Computed values

orthorhombic ordered Ba0.5Ca0.5Mg5 in Pmmm, no. 47 by r2SCAN -> cell volume per atom 27.9 A^3/atom
ScLiIn2 in P4/mmm by optPBE-vdW -> cell volume per atom 21.6 A^3/atom
cubic Al12AgSc4 in Im-3m, no. 229 by r2SCAN -> cell volume per atom 17.6 A^3/atom
Ir2I5Br in Cm by rVV10 -> cell volume per atom 32.6 A^3/atom
Yb2AgPtSb2 in P-4m2 by PET-OMat-S (machine-learned potential) -> cell volume per atom 24.3 A^3/atom
tetragonal Zn5La4Sr in P4/mmm, no. 123 by r2SCAN -> cell volume per atom 27.0 A^3/atom
orthorhombic CrOCl in Pmmn, no. 59 by r2SCAN -> cell volume per atom 16.6 A^3/atom
CF4 in C2/c by LDA -> cell volume per atom 10.9 A^3/atom; vs lab value: volume = 13.28 Å³/atom (diffraction)
monoclinic Au3AgPd4Ni2 in C2/m, no. 12 by r²SCAN+rVV10 -> cell volume per atom 14.9 A^3/atom
LaTcO5 in I41/amd by r2SCAN -> cell volume per atom 17.9 A^3/atom
rock-salt LaO by r2SCAN -> cell volume per atom 17.2 A^3/atom
rhombohedral Zr2MgC in R-3m, no. 166 by r2SCAN -> cell volume per atom 18.9 A^3/atom
cubic In4AsBi3 in P-43m, no. 215 by SG4 -> cell volume per atom 35.2 A^3/atom
Cu2CoSe3 in I4/mmm by r²SCAN+rVV10 -> cell volume per atom 17.6 A^3/atom
monoclinic Mg7Sm4Ge6 in C2/m, no. 12 by r2SCAN -> cell volume per atom 22.4 A^3/atom
Pd2AgZn in Fm-3m, at 16 GPa by optB88-vdW -> cell volume per atom 14.1 A^3/atom
NbCoSi in F-43m by r2SCAN -> cell volume per atom 14.6 A^3/atom
monoclinic InSH in Pm, no. 6 by r²SCAN+D3(BJ) -> cell volume per atom 22.2 A^3/atom
CrNaSi2O6 pyroxene by HSEsol -> cell volume per atom 10.3 A^3/atom; vs lab value: volume = 10.46 Å³/atom (diffraction)
Ba2PaVO6 in Fm-3m by r2SCAN -> cell volume per atom 14.8 A^3/atom
trigonal Cd5BeTe6 in P3m1, no. 156 by r2SCAN -> cell volume per atom 33.2 A^3/atom
rhombohedral ordered LiMg0.5Zn0.5H3 in R3, no. 146, P = 12 GPa by PET-OMat-S (machine-learned potential) -> cell volume per atom 7.3 A^3/atom
rhombohedral IrLi2Cl6 in R-3, no. 148 by r²SCAN+rVV10 -> cell volume per atom 20.5 A^3/atom
tetragonal In3Hg2Ag3Te8 in P-4, no. 81 by r²SCAN+rVV10 -> cell volume per atom 33.9 A^3/atom